First-principles data

* DyMn2 [Fd-3m]: r2SCAN meta-GGA imaginary dielectric function ε2 (interband only) at 3 eV 12, imaginary dielectric function ε2 (interband only) at 5 eV 6.5
* orthorhombic GaTl3Co4Lu4 [Pmm2, orthorhombic], double counting: fixed, kelvin: 600: PBEsol+DMFT at 600 K with a fixed double counting, paramagnetic DMFT gap in the paramagnetic phase 0.0 eV, DMFT quasiparticle mass enhancement m*/mb 1.58, Sommerfeld coefficient γ per formula unit from DMFT 51.4 mJ/(mol K²), maximum single-axis long-lived local moment of the paramagnetic phase from DMFT 0.61 μB, highest DMFT-calculated instantaneous local moment along the quantization axis 1.52 μB
* Ia-3d Y3Al5O12(110) on F-43m CdSe(110): r2SCAN+rVV10 with HSE06 band edges valence band offset ΔEv (positive if lower in CdSe) -1.81 eV, conduction band offset ΔEc (positive if lower in CdSe) 3.04 eV
* monoclinic RuRhBa2O6 [C2/m, monoclinic]: r2SCAN meta-GGA electric field gradient Vzz at Rh 1.94 ×10²¹ V/m², EFG asymmetry parameter η at the Rh site 0.15
* orthorhombic Pu4Cs3Br12 [Immm, orthorhombic]: r2SCAN+rVV10 mean atomic volume 40.2 A^3/atom
* CaF2 [P42/mnm]: r2SCAN meta-GGA softest optical mode frequency at q = 0 (negative if unstable) 39.67 cm^-1, direction-averaged lattice contribution to the thermal conductivity at room temperature 8.093 W/m-K, lattice thermal conductivity perpendicular to the c axis at room temperature 6.733 W/m-K, c-axis component of the lattice thermal conductivity tensor at room temperature 10.81 W/m-K, average lattice thermal conductivity of the isotopically pure crystal at room temperature 8.119 W/m-K [lab value: CaF2 (Fm-3m): thermal conductivity = 9.2 W/(m K) (295 K), thermal conductivity = 9.7 W/(m K) (295 K, two-strip method); CaF2 (fluorite, Fm-3m): thermal conductivity = 10 W/(m K) (273 K)]
* rhombohedral ZrY2CaO6 [R3, rhombohedral], Al-for-Zr substitution (AlZr), under the most favorable growth conditions for the defect: r2SCAN with HSE06 band edges (remark: further charges may be stable) formation energy with the Fermi level at midgap 0.78 eV
* rhombohedral Sc8CTe3S3 [R-3m, rhombohedral]: r2SCAN meta-GGA Te 5p orbital occupancy per atom 4.7, mean energy of the filled tellurium 5p states measured from the Fermi level -3.99 eV, S 3p orbital occupancy per atom 4.7, mean energy of the filled sulfur 3p states measured from the Fermi level -5.60 eV
* triclinic C8H14O4 [P1, triclinic]: HSE06 hybrid DFT calculated band gap Eg 6.88 eV
* rhombohedral RhTb7Br12 [R-3, rhombohedral]: HSE06 hybrid DFT (remark: 4f levels left out) calculated band gap Eg 0.47 eV
* tetragonal Mn2B [I4/mcm]: r2SCAN meta-GGA (remark: has imaginary modes; without LO-TO splitting) highest phonon wavenumber at q = 0 (without LO–TO splitting) 620 cm^-1
* Na2Sn(OH)6 [R-3]: r2SCAN+rVV10 energy above the hull (EAH) 8 meV per atom, E_coh 3.91 eV per atom, ρ 3.19 g/cm3, formation energy E_f calculated with spin–orbit coupling (SOC) -1.456 eV per atom [lab value: density = 3.06 g/cm³]
* rhombohedral Sr2TeS [R-3m, rhombohedral]: r2SCAN + spin-orbit coupling undoped conductivity σ along lattice vector a divided by scattering time τ at 900 K 0.00011 ×10¹⁸ per Ω m s, intrinsic c-axis conductivity per unit relaxation time (σc/τ) at T = 900 K 7.7e-05 ×10¹⁸ per Ω m s
* triclinic YPSe3S [P-1, triclinic], H interstitial defect (H_{i}): HSE06 hybrid DFT E(+1/−1) - E_VBM 1.61 eV, E_CBM - E(+1/−1) 0.54 eV
* orthorhombic IrNiCo2Hf4 [Pmm2, orthorhombic]: PET-OMat-S (machine-learned potential) mean atomic volume 16.6 A^3/atom
* rhombohedral iron tetrafluoride [R-3c, rhombohedral]: r2SCAN+U calculated minimum vertical gap between the valence and conduction bands 1.96 eV